First-principles data

Compound	Space group	Case	Theory	Remark	Result	observed
Ag5PS4Cl2	#38	hole transport	HSE06 + SOC	-	S (900 K, doping 1e+18 cm⁻³) 774 μV/K; S (900 K, doping 1e+19 cm⁻³) 576 μV/K; S (900 K, doping 1e+20 cm⁻³) 378 μV/K; S (900 K, doping 1e+21 cm⁻³) 188 μV/K	-
yttrium trichloride	#12	-	r2SCAN+rVV10 and r2SCAN	-	hole Fröhlich coupling constant 5.41; binding energy of the hole polaron 191 meV; effective LO phonon energy ħω_LO 32 meV	-
GaSc4O	#63	(041) slab	r²SCAN	perhaps lowered by a distortion	surface energy σ 1.21 J m-2	-
AlPt7Ca2As3	#119	-	r²SCAN	-	Pt 5d orbital occupancy per atom 9.0; EF-referenced center of mass of the occupied Pt 5d partial DOS -3.71 eV; Al 3p orbital occupancy per atom 2.1; EF-referenced center of mass of the occupied Al 3p partial DOS -4.99 eV; As 4s orbital occupancy per atom 1.6; EF-referenced center of mass of the occupied As 4s partial DOS -12.27 eV	-
InAl3S4Se2	#8	-	PBEsol	-	atomic volume 25.5 Å³ per atom	-
C6H6N2O2	P21/c	-	r2SCAN+rVV10	-	electron band mass 4.40 m₀	-
BaPdS2O8	#12	Y on the Ba site	r2SCAN with HSE06 band edges	-	zero-phonon energy for electron capture at a centre of charge +1 1.67 eV; classical electron capture barrier for charge state +1 0.05 eV	-
dinickel orthosilicate spinel	-	-	r2SCAN+U	-	largest site-resolved magnetic moment 1.70 μB; magnetization 0.00 T; energetic preference for ferromagnetism over the lowest-lying alternative ordering -2.1 meV per magnetic atom	Ni2SiO4 (Pnma): ordered moment 2.03 μB (for Ni, 2 K, neutron powder diffraction)